Calculated properties

TiO2 (#33) by LDA+U -> cell volume per atom 24.4 Å^3/atom; vs measured: TiO2 (P42/mnm): volume = 10.39 Å³/atom (diffraction)